First-principles data

## YCrO₄F (space group C2/m), holes in the valence band
r2SCAN + SOC results
remark: The holes are so heavy that they may hop rather than move in bands, which the calculation assumes
peak relaxation-time-normalized power factor at 300 K: 11 ×10¹⁰ W/(m K² s)
peak relaxation-time-normalized power factor at 600 K: 12 ×10¹⁰ W/(m K² s)
peak relaxation-time-normalized power factor at 900 K: 12 ×10¹⁰ W/(m K² s)

## MoCoIr₂ (space group Amm2)
r2SCAN + SOC results
Co orbital moment for magnetization along the a axis: 0.054 μ_B

## Sc₂AgZn (space group Fm3̄m)
r2SCAN results
average Bader charge of Sc: 1.51 e
average Bader charge of Ag: -1.68 e
average Bader charge of Zn: -1.34 e

## Ti₄GeSbN₂ (space group P6̄m2)
r2SCAN results
bare intraband plasma frequency ħω_p: 4.76 eV
lowest unscreened intraband plasma energy over electric-field directions: 3.12 eV
position of the lowest plasmon resonance: 16.60 eV
−Re(ε)/Im(ε) at a wavelength of 633 nm: 0.05
solar energy absorption of an opaque layer: 40 %
luminous transmittance of a 10 nm thick film: 23 %

## YCo₃O₆ (space group C2/m), electron transport
HSE06 + SOC results
peak relaxation-time-normalized power factor at 300 K: 29 ×10¹⁰ W/(m K² s)
peak relaxation-time-normalized power factor at 600 K: 60 ×10¹⁰ W/(m K² s)
peak relaxation-time-normalized power factor at 900 K: 72 ×10¹⁰ W/(m K² s)

## P63/mmc WSe2(0001) on P-3m1 Ba5Ta4O15(0001)
r2SCAN+rVV10 results
ideal work of separation: 0.382 J/m²
shortest nearest-neighbour distance across the interface: 3.45 Å
interface dipole: 0.364 eV

## CaBiCuS₃ (space group P2₁/m)
r2SCAN results
S 3p-band center vs. VBM (occupied states): -3.39 eV

## Sc2Co3Ru (space group P63/mmc)
r2SCAN results
ω_p: 3.21 eV
Fermi-surface rms average of v_F: 2.64 ×10⁵ m/s
ρ·λ: 14.1 ×10⁻¹⁶ Ω m²
lowest free-carrier plasma energy: 2.95 eV
largest principal value of ω_p: 3.68 eV
ρ × λ (best axis): 11.4 ×10⁻¹⁶ Ω m²

## Ba₄SrInGa₅ (space group P6̄m2)
r2SCAN results
ε_2 at 3 eV excluding the intraband (Drude) term: 13
ε_2 at 5 eV excluding the intraband (Drude) term: 4.7

## KBeAcF₆ (space group P2₁/m)
r2SCAN shifted to the HSE06 gap results
index of refraction at 589 nm approximately perpendicular to the bc-plane: 1.45
principal index of refraction at λ = 589 nm with vibration direction 8° from c: 1.46
index of refraction for b-polarized light (589 nm): 1.46

## Ta2NbMo5 (space group I4/mmm)
PET-MAD-S 1.6 (machine-learned potential) results
elastic stiffness coefficient c44: 73.13 GPa
Poisson's ratio from the Hill-averaged bulk and shear moduli: 0.293
longitudinal acoustic velocity (polycrystalline average): 4.903 km/s
S-wave velocity of the polycrystalline material: 2.653 km/s
Debye temperature from elastic constants: 346.3 K

## KNa₂SbCl₆ (space group R3), Rb at the Na position (RbNa) (site 1 of 2), 1 out of 8
PBEsol results
energy of substitution: -0.11 eV

## barium aluminum borate difluoride (space group P6̄2c), T = 300 K
r2SCAN results
heat-carrier mean free path (median): 14 nm
median group velocity of heat-carrying phonons: 2.6 km/s
median τ_ph (heat carriers): 6.0 ps

## CoPtNi5 (space group R3m)
r2SCAN results
remark: doubtful: it includes the strain energy of another functional's geometry
formation energy per atom: 0.04 eV per atom

## Pt₂AgTe₃ (space group P3̄m1)
r2SCAN results
atomic volume: 24.6 Å3/atom

## Na2AgOsCl8 (space group P2/m)
r2SCAN+rVV10 results
T_CW: -170 K

## Sr₆ScGa(BO₃)₆ (space group R3̄)
r2SCAN with the gap of HSE06, with independent particles results
optical constant k of the film at 193 nm: 0.00
film n at 193 nm: 1.96

## C15 TaV₂
r2SCAN results
mass density: 10.50 g/cm³
cohesive energy: 5.89 eV per atom
DOS at the Fermi level: 1.716 per eV per atom

## ordered Sn₀.₅Ge₀.₀₆₂₅Si₀.₄₃₇₅ (space group P4̄), As at the Sn position (AsSn) (site 2 of 4), 1 out of 16
r2SCAN+rVV10 results
remark: doubtful
energy of substitution: 0.26 eV

## LiAg₂IrF₈ (space group P2/m)
r2SCAN+rVV10 results
Bader volume averaged over Li sites: 3.6 Å3
Bader volume averaged over Ag sites: 17.3 Å3
Bader volume averaged over Ir sites: 12.0 Å3
Bader volume averaged over F sites: 14.2 Å3

## film of CuAu-I-type MnPt(110) on monoclinic Y₂S₃(101̄)
r2SCAN+rVV10 results
shortest nearest-neighbour distance across the interface: 2.34 Å
interface dipole: 0.55 eV

## YSc5In3 (space group P63/mcm)
r2SCAN results
remark: metallic, and in good metals electrons carry most of the heat
K/μ: 1.62
longitudinal speed of sound: 4.91 km/s
transverse sound velocity: 2.86 km/s
average acoustic velocity: 3.17 km/s
θ_Debye: 327 K
glass limit of κ_lat: 0.71 W/(m·K)

## cubic PbSe(110)/tetragonal CuInS₂(110)
r2SCAN+rVV10 with HSE06 band edges results
valence band step from CuInS₂ to PbSe: 0.168 eV
conduction band step from CuInS₂ to PbSe: -0.709 eV

## ordered ZnSn₀.₅Si₀.₅P₂ (space group I4̄)
r2SCAN + SOC results
thermoelectric power of the undoped crystal parallel to the a axis at 900 K: 108 μV/K
intrinsic c-axis thermopower at 900 K: 102 μV/K

## Pd2AgAu (space group P2/m)
LDA results
compression modulus: 196 GPa

## germanium(II) bromide (space group Cmcm)
r2SCAN+rVV10 results
atomic volume: 35.1 Å3/atom
measured: GeBr2 (P21/c): volume 30.49 Å³/atom (diffraction)

## La₆RuGa₂ (space group P6̄2m)
r2SCAN results
average Bader charge of La: 0.93 e
average Bader charge of Ru: -2.08 e
average Bader charge of Ga: -1.76 e

## Na₂CdSnS₄ (space group I4̄)
r2SCAN and r2SCAN+rVV10 results
remark: signs depend on the cell's orientation
electrooptic constant r41: -2.39 pm/V
electrooptic constant r63: -2.12 pm/V
electrooptic constant r13: 0.34 pm/V
electrooptic constant r51: 0.17 pm/V

## silicon(IV) oxide (space group C2), biaxially strained by -1.6% in the (010) plane
Tersoff (force field) results
lowest q = 0 optical phonon frequency ν_opt (minus sign if imaginary): 55.64 cm⁻¹

## Nb12AlSn3 (space group Pmmm)
r2SCAN results
small-sphere absorption in water over the 400–700 nm range: 11 μm²/μm³
small-sphere absorption in water over the 700–1350 nm range: 4.4 μm²/μm³

## CuZnGaSe₃ (space group Cm), Cd at the Zn position (CdZn), 1 out of 6
evGW@r2SCAN results
computed largest gap near E_F: 0.693 eV
computed electronic gap between occupied and empty levels: 0.693 eV

## C14H9IN4O2 (space group P-1)
r2SCAN+rVV10 results
energy above the hull (EAH): 403 meV atom⁻¹
cohesive energy: 5.12 eV per atom
mass density: 2.05 g/cm³
spin-orbit-corrected formation energy per atom: 0.053 eV per atom